B1 zinc oxide by optB88-vdW → volume 10.0 Å³ per atom [measured: ZnO (P63mc): volume 11.90 Å³/atom (293 K, diffraction)]
SrCu2O3 [Cmmm, #65] by r2SCAN → volume 13.2 Å³ per atom
WTa3O8 [Pmmm, #47] by PET-OMat-S (machine-learned potential) → volume 12.2 Å³ per atom
MgAu2 [Fd-3m] by PBEsol → volume 18.9 Å³ per atom
beryllium telluride (BeTe) [F-43m, #216], +0.75% (001) biaxial strain by PBEsol → volume 22.3 Å³ per atom
AlSi34BC34N2 [P3m1] by r2SCAN → volume 10.2 Å³ per atom
KHg2TiF6 [P-1] by r2SCAN+U → volume 19.6 Å³ per atom
K2MgSn [Cmcm] by r2SCAN → volume 39.1 Å³ per atom
Tl4Sn2SiO3(PO4)2 [P2_1, #4] by r2SCAN+rVV10 → volume 17.9 Å³ per atom
magnesium metasilicate (MgSiO3) [Ibam, #72] by PBE → volume 14.3 Å³ per atom [measured: MgSiO3 (Pbca): volume 10.43 Å³/atom (diffraction)]
LaZrPt [P4/nmm, #129] by r2SCAN → volume 25.9 Å³ per atom
Li2MgTl [Fm-3m] by r2SCAN → volume 18.8 Å³ per atom [measured: volume 19.68 Å³/atom (diffraction)]
CsCl-type nickel monosilicide by PBE → volume 11.4 Å³ per atom [measured: NiSi (Pnma): volume 12.15 Å³/atom (diffraction)]
LaMnAl [P4/nmm, #129] by r2SCAN → volume 24.8 Å³ per atom
FeSb2O6 [P-31m, #162] by r2SCAN+U → volume 11.9 Å³ per atom
CaSnN2 [R-3m, #166] by PET-OMat-S (machine-learned potential) → volume 19.7 Å³ per atom